1. ZrTaFe (#74): r²SCAN with spin–orbit coupling m_orb(Fe) for M ∥ b 0.046 μB
2. In5As4Sb (#82), applied [001]–[110] shear of +2.4%: PET-OMat-S (machine-learned potential) lowest q = 0 optical phonon frequency ν_opt (minus sign if imaginary) 52.93 cm⁻¹
3. ScSeS (P-1), holes: r²SCAN with spin–orbit coupling (PF/τ)_max (300 K) 14 ×10¹⁰ W/(m K² s), (PF/τ)_max (600 K) 35 ×10¹⁰ W/(m K² s), (PF/τ)_max (900 K) 56 ×10¹⁰ W/(m K² s)
4. Ca2RuAgN (#123): DFT-r2SCAN calcium 3d density of states at the Fermi energy per eV per calcium atom 0.29, ruthenium 4d density of states at the Fermi energy per eV per ruthenium atom 0.65, silver 4d density of states at the Fermi energy per eV per silver atom 0.029, nitrogen 2p density of states at the Fermi energy per eV per nitrogen atom 0.18
5. Al2BiSb (#122): r²SCAN+rVV10 u_rms of Al along c at 298 K 0.112 Å, u_rms of Al perpendicular to c at 298 K 0.113 Å, u_rms of Bi along c at 298 K 0.106 Å, u_rms of Bi perpendicular to c at 298 K 0.107 Å, u_rms of Sb along c at 298 K 0.102 Å, u_rms of Sb perpendicular to c at 298 K 0.104 Å
6. orthorhombic ZnSiN2 (Pna21): DFT-HSE06 volume 10.3 Å³ per atom
7. wadeite (K2ZrSi3O9), self-trapped electron polaron: DFT-r2SCAN trapping energy 0.80 eV, energy level below the conduction band minimum 2.19 eV, lattice deformation energy 1.39 eV, hopping energy barrier E_hop 0.31 eV
8. Zr2CBi (#160): DFT-r2SCAN resistivity–mean free path product along the worst axis 41.1 ×10⁻¹⁶ Ω m²
9. Ti8C5 (0001) (R-3m) on top of BaS (100) (Fm-3m): r²SCAN+rVV10 (remark: this method failed a lab check: work of separation) work of separation W_sep 1.28 J/m2
10. wurtzite cadmium(II) selenide, -1% (11-20) biaxial strain: PBEsol on HSE06 bands with spin–orbit coupling directionally averaged electron mobility at room temperature 733.6 cm2/V·s, electron mobility at room temperature averaged over directions in the strained plane 730.2 cm2/V·s, out-of-plane electron mobility at room temperature under in-plane strain 740.5 cm2/V·s, μp at room temperature (isotropic average) 43.49 cm2/V·s, hole mobility at room temperature averaged over directions in the strained plane 48.29 cm2/V·s, 300 K hole mobility in the direction normal to the strained plane 33.88 cm2/V·s; vs expt.: CdSe (P63mc): hole mobility = 75 cm²/(V s) (single crystal, 298 K, drift mobility, semi-insulating, vapour-grown, transient EBC time-of-flight); unstrained CdSe (P63mc): electron mobility = 650 cm²/(V s) (295 K)
11. Y5Tl2Te2 (#64): r²SCAN+rVV10 magnetic moment per atom 0.33 μB/atom
12. CdZn4Te4Se (#44), Zn-site vacancy, 4d position, fractional coordinates 0, 0.4, 0.03: r²SCAN+rVV10 with HSE06 band edges (remark: further charges may be stable) double acceptor level (-/2-) above Ev 0.69 eV, double acceptor level (-/2-) below Ec 1.34 eV
13. Bi2Se2S (#160): HSE06 with spin–orbit coupling undoped Seebeck coefficient α at room temperature (scattering rate ∝ DOS) -540 uV/K, undoped Seebeck coefficient α at 600 K (scattering rate ∝ DOS) -331 uV/K, undoped Seebeck coefficient α at 900 K (scattering rate ∝ DOS) -229 uV/K
14. lithium hexafluoroferrate(III) (#148), (11-20) facet: DFT-r2SCAN surface IP 7.14 eV
15. Ca2Pt4InSn3 (#115): DFT-r2SCAN density of states at the Fermi energy including spin-orbit interaction 0.47 per eV per atom
16. AgGe2TeSe2 (#36): DFT-HSE06 theoretical VBM–CBM gap 0.00 eV
17. kotoite-type trimagnesium diborate: r²SCANh theoretical VBM–CBM gap 7.18 eV
18. Ba6TeSe3S2 (#12): r²SCAN with spin–orbit coupling undoped Seebeck coefficient α at 900 K (scattering rate ∝ DOS) -434 uV/K
19. Sc4SbN3 (#194), 300 K: DFT-r2SCAN size of cubic forces relative to harmonic forces in per cent for classical thermal motion 13, percentage contribution of four-phonon processes to the scattering of heat-carrying phonons 3, coherence contribution to lattice thermal conductivity in percent 2
20. CdI2-type silicon(IV) sulfide (#164), free carriers (electrons): HSE06 with spin–orbit coupling (PF/τ)_max (300 K) 29 ×10¹⁰ W/(m K² s), (PF/τ)_max (600 K) 66 ×10¹⁰ W/(m K² s), (PF/τ)_max (900 K) 100 ×10¹⁰ W/(m K² s)
21. Rb4KCuSb2 (R-3m): DFT-r2SCAN r2SCAN gap without SOC 1.17 eV
22. K3Ag2PuBr9 (C2/m): r²SCAN+U mean Bader basin volume V_Bader of K 24.6 Å^3, mean Bader basin volume V_Bader of Ag 20.1 Å^3, mean Bader basin volume V_Bader of Pu 20.2 Å^3, mean Bader basin volume V_Bader of Br 40.1 Å^3
23. Ir9In5B4 (#189): DFT-r2SCAN bulk modulus K 196 GPa
24. Au (110) (Fm-3m) on top of Pr2O2Te (103) (I4/mmm): r²SCAN+rVV10 (remark: this method failed a lab check: work of separation) work of separation W_sep 1.26 J/m2